We ran WC on Pd₂AuSn₂ intermetallic [P-3m1] and found that its heat of formation is -0.38 eV per atom.
We ran r2SCAN on the lithium copper hafnium selenide LiCu₃HfSe₄ [P-43m] and found that its heat of formation is -0.82 eV per atom.
When ZnY₂Cu₂ intermetallic [P4/mbm] is calculated with r²SCAN-L (remark: doubtful: it includes the strain energy of another functional's geometry), the heat of formation is -0.27 eV per atom.
When Ta2SnTe6 [C2/m] is calculated with HSE06 (remark: doubtful: it includes the strain energy of another functional's geometry), the heat of formation is -0.32 eV per atom.
When the hafnium gallium carbide Hf₂GaC [P6₃/mmc] is calculated with r²SCAN-L, the heat of formation is -0.84 eV per atom.
We ran r2SCAN on the lithium bismuth zinc oxide Li₃BiZn₂O₆ [C2/m] and found that its heat of formation is -1.64 eV per atom.
When Rb2NaCrF6 [Fm-3m] is calculated with r²SCAN+U, the heat of formation is -3.15 eV per atom.
We ran HSE06 on Cu₂CdSiTe₃Se [Cm] (remark: doubtful: it includes the strain energy of another functional's geometry) and found that its heat of formation is -0.35 eV per atom.
When the lithium bismuth oxide LiBiO₃ [Pnna] is calculated with r²SCAN+rVV10, the heat of formation is -1.39 eV per atom.
We ran LDA on CaPb₂Br₂Cl₄ [Cm] (remark: doubtful: it includes the strain energy of another functional's geometry) and found that its heat of formation is -1.67 eV per atom.
When MnRh₄Sn₆ intermetallic [I-42m] is calculated with r2SCAN, the heat of formation is -0.38 eV per atom.
We ran r²SCAN+rVV10 on the bismuth cadmium telluride BiCd₂Te₄ [R-3m] and found that its heat of formation is -0.24 eV per atom.
We ran HSE06 on Nb₆VPt intermetallic [Pm-3] and found that its heat of formation is -0.26 eV per atom.
When AlB2-type YB2 [P6/mmm] (on the r2SCAN structure) is calculated with RPA, the heat of formation is -0.65 eV per atom.
We ran r2SCAN on a statistically disordered mixed crystal of TeₓSe₁₋ₓO₃ (x = 0.875) [R-3c] and found that its heat of formation is -0.83 eV per atom.
We ran r2SCAN on the silver ruthenium fluoride Ag₃RuF₈ [C222] and found that its heat of formation is -1.54 eV per atom.
We ran r²SCAN+rVV10 on FeMoCo₁₆ intermetallic [C2/m] (remark: doubtful: it includes the strain energy of another functional's geometry) and found that its heat of formation is 0.05 eV per atom.
We ran r²SCAN+rVV10 on the sodium telluride NaTe₆ [C2/c] and found that its heat of formation is -0.21 eV per atom.
We ran r2SCAN on Sr₇Ga₁₆CrTe₁₆Se₁₆ [P2] and found that its heat of formation is -0.97 eV per atom.
We ran rev-vdW-DF2 on the thallium gallium chloride TlGaCl₆ [C2] and found that its heat of formation is -1.00 eV per atom.
We ran LDA on CaGeO₃ wollastonite [P-1] (remark: doubtful: it includes the strain energy of another functional's geometry) and found that its heat of formation is -2.62 eV per atom. In experiments on it, the formation enthalpy is -1280 kJ/mol, or -2.66 eV/atom (298 K, thermochemical tables).
We ran r2SCAN on LaPt₄CuGa₂ intermetallic [R-3m] and found that its heat of formation is -0.78 eV per atom.
We ran r²SCAN+rVV10 on the lithium lanthanum cerium selenide Li₂LaCeSe₄ [P2/m] and found that its heat of formation is -1.93 eV per atom.
When Hg₂Cd₂S₃Te [R3m] is calculated with LDA (remark: doubtful: it includes the strain energy of another functional's geometry), the heat of formation is -0.37 eV per atom.
When RhBe₂Al intermetallic [Fm-3m] is calculated with r2SCAN, the heat of formation is -0.43 eV per atom.
When CrNi₂Ga₂ intermetallic [Pmma] is calculated with r2SCAN, the heat of formation is -0.23 eV per atom.
We ran PET-OMat-S (machine-learned potential) on Ta₂Mo₂AgCu₃ intermetallic [P4mm] and found that its heat of formation is 0.22 eV per atom.
We ran r2SCAN on the gallium vanadium oxide Ga₃VO₇ [R3m] and found that its heat of formation is -2.20 eV per atom.
We ran r2SCAN on the strontium silver scandium fluoride SrAgScF₆ [P-31c] and found that its heat of formation is -3.52 eV per atom.
When HfTiAg intermetallic [P4/mmm] is calculated with PBEsol, the heat of formation is -0.09 eV per atom.
We ran r²SCAN+rVV10 on FeGa intermetallic [Cmcm] (remark: not the ground state) and found that its heat of formation is 0.04 eV per atom.
We ran LAK on InGa₂PSb₂ [Cm] (remark: doubtful: it includes the strain energy of another functional's geometry) and found that its heat of formation is -0.30 eV per atom.